First-principles data

vanadium molybdenum oxide (V₂Mo₂O₁₁) in C2, no. 5 | r2SCAN+rVV10 | cell volume per atom 13.2 A^3/atom
SiO2 in P21 | r2SCAN | cell volume per atom 16.2 A^3/atom [lab value: SiO2 (P3221): volume = 12.55 Å³/atom (diffraction)]
ordered ZnTe₀.₂₅S₀.₇₅ in P4̄3m, no. 215 | PBEsol | cell volume per atom 21.3 A^3/atom
LaCBr in C2/m, no. 12 | PBEsol | cell volume per atom 25.4 A^3/atom
magnesium cadmium arsenide (Mg₂CdAs₂) in I4̄2d, no. 122 | r2SCAN+rVV10 | cell volume per atom 24.4 A^3/atom
Sr2AgPBr2 in R-3m | r2SCAN+rVV10 | cell volume per atom 29.3 A^3/atom
LaBiTe2F2 in P3m1, 2 + 2 superlattice | PBEsol | cell volume per atom 26.7 A^3/atom
Ca₃B₁₀C₄ in Amm2, no. 38, non-spin-polarized | r2SCAN | cell volume per atom 10.7 A^3/atom
ordered In₀.₅Sc₀.₅N in P3m1, no. 156 | PBEsol | cell volume per atom 14.8 A^3/atom
YNiIr4 in P-6m2 | r2SCAN | cell volume per atom 16.4 A^3/atom
Nd2SbTe3 in P4mm | r2SCAN+rVV10 | cell volume per atom 30.1 A^3/atom
FeP₂O₄F₄ in C2, no. 5 | r2SCAN+U | cell volume per atom 15.0 A^3/atom
magnesium zinc sulfide (MgZn₂S₃) in I4̄m2, no. 119 | PBE+D4 | cell volume per atom 20.6 A^3/atom
antifluorite Rb2O in Fm-3m | MACE-MPA-0 (machine-learned potential) | cell volume per atom 26.5 A^3/atom [lab value: volume = 25.52 Å³/atom (diffraction)]
BaFe₂Se₂S₂ in Cm, no. 8 | r2SCAN | cell volume per atom 24.7 A^3/atom
intermetallic NbAgCuAl in P4mm, no. 99 | PBE | cell volume per atom 15.6 A^3/atom
CsCl-type MgRh in Pm-3m | LDA | cell volume per atom 14.2 A^3/atom [lab value: volume = 14.88 Å³/atom (diffraction)]
magnesium beryllium chloride (MgBe₂Cl₆) in C2/m, no. 12 | r2SCAN+rVV10 | cell volume per atom 20.1 A^3/atom
LiCoP₃O₉ in P2₁, no. 4 | r2SCAN+U | cell volume per atom 11.1 A^3/atom
ScAuGe in P63mc | PBEsol | cell volume per atom 18.2 A^3/atom [lab value: volume = 18.34 Å³/atom (diffraction)]
intermetallic NbWMo₂ in Fm3̄m, no. 225 | PBEsol | cell volume per atom 15.9 A^3/atom
Fe2SeS3 in Pm | r2SCAN | cell volume per atom 14.2 A^3/atom
intermetallic NiGa₂ in P3̄m1, no. 164 | RPBE | cell volume per atom 15.1 A^3/atom
ordered Mg₀.₅Cd₀.₅Te in P3m1, no. 156 | PBEsol | cell volume per atom 33.8 A^3/atom
CaMg2Sb2 in P-3m1, +1% biaxial strain in the (0001) plane | PET-OMAD-S+D3(BJ) (machine-learned potential) | cell volume per atom 26.7 A^3/atom [lab value: unstrained CaMg2Sb2 (P-3m1): volume = 28.51 Å³/atom (diffraction)]
magnesium fluoride (MgF₂) in I4/m, no. 87 | r2SCAN | cell volume per atom 13.4 A^3/atom [lab value: MgF2 (P42/mnm): volume = 10.88 Å³/atom (diffraction)]
intermetallic CaGa₂ in R3̄m, no. 166 | rev-vdW-DF2 | cell volume per atom 24.6 A^3/atom
CeTa4B4 in Immm | PBE | cell volume per atom 13.4 A^3/atom
LaOI in P4/nmm, no. 129 | optB86b-vdW | cell volume per atom 26.0 A^3/atom [lab value: volume = 26.12 Å³/atom (diffraction)]
NaPa(AsO₄)₂ in I4̄, no. 82 | r2SCAN | cell volume per atom 11.7 A^3/atom
LiBiO2 in P4mm, +3% biaxial strain in the (100) plane | PBE+D3(BJ) | cell volume per atom 14.1 A^3/atom [lab value: unstrained LiBiO2 (Ibam): volume = 14.51 Å³/atom (diffraction)]
radium palladium fluoride (RaPdF₄) in P4₂/mmc, no. 131 | r2SCAN+rVV10 | cell volume per atom 21.4 A^3/atom